Compound & Space group & Case & Theory & Remark & Result & measured \\
\hline
In$_2$GaP$_3$ & P3m1, trigonal & - & DFT (PBEsol) & - & computed minimum direct band gap 0.519 eV & - \\
HfSn$_3$O$_8$ & C2/m, monoclinic & - & HSEsol & - & computed minimum direct band gap 3.635 eV & - \\
beta-arsenic telluride & - & ε$_{biax}$ = +1.5% in the (0001) plane & HSE12 & - & computed minimum direct band gap 0.415 eV & unstrained As2Te3 (C2/m): band gap 1.0 eV (298 K) \\
InAl$_4$AsSb$_4$ & R3m, rhombohedral & (11$\bar{2}$0) face, film thickness 6.5 Å & HSE06 hybrid DFT & - & computed minimum direct band gap 0.782 eV & - \\
Mg$_2$Zn$_3$SSe$_4$ & R3m, rhombohedral & ε$_{biax}$ = -1.6% in the (10$\bar{1}$0) plane & DFT-LDA & - & computed minimum direct band gap 1.279 eV & - \\
In$_2$Ga$_2$AlAs$_5$ & Imm2, orthorhombic & - & r2SCANh & - & computed minimum direct band gap 1.272 eV & - \\
YbNbO4 & I41/amd & - & DFT (PBEsol) & 4f levels left out & computed minimum direct band gap 4.038 eV & YbNbO4 (C2/c): optical gap 4.9 eV (from a fit with excitons, not a Tauc plot, at room temperature, by diffuse reflectance, on a powder) \\
Zr$_2$TiS$_2$Se$_4$ & P3m1, trigonal & - & HSE06+D3(BJ) & - & computed minimum direct band gap 0.619 eV & - \\
Cd5S3SeTe & R3m & - & r2SCANh+SOC & - & computed minimum direct band gap 0.458 eV & - \\
Ca$_2$SSe & R$\bar{3}$m, rhombohedral & ε$_{biax}$ = +1.5% in the (0001) plane & HSE06 hybrid DFT & - & computed minimum direct band gap 4.089 eV & - \\
AlGaSe5 & I-4 & - & PBEsol+D3(BJ) & doubtful: the k-points may have missed a band edge, or a crossing of bands & computed minimum direct band gap 1.803 eV & - \\
Cd4SSe3 & Pm & -1.6% biaxial strain in the (001) plane & GW (G0W0 from HSE06) & - & computed minimum direct band gap 1.767 eV & - \\
HfTiMo$_2$O$_{10}$ & P$\bar{1}$, triclinic & +1.6% [001] uniaxial strain & HSE06 hybrid DFT & - & computed minimum direct band gap 3.815 eV; strain energy per atom 2.844 meV atom⁻¹; axial stress under uniaxial loading (tensile positive) 3.599 GPa & - \\
MgZn4Se3Te2 & R3m & - & RS-DDH+SOC & - & computed minimum direct band gap 1.330 eV & - \\
GeH3Cl & Cmc21 & at 2 GPa & HSE06+D3 & - & computed minimum direct band gap 6.116 eV & - \\
xenon & P6$_3$/mmc, hexagonal & pressurized to 1.5 GPa & r2SCAN+D3(BJ)-ATM+SOC & - & computed minimum direct band gap 6.638 eV & Xe (solid, Fm-3m) at ambient pressure: band gap 9.28 eV (exciton absorption spectrum) \\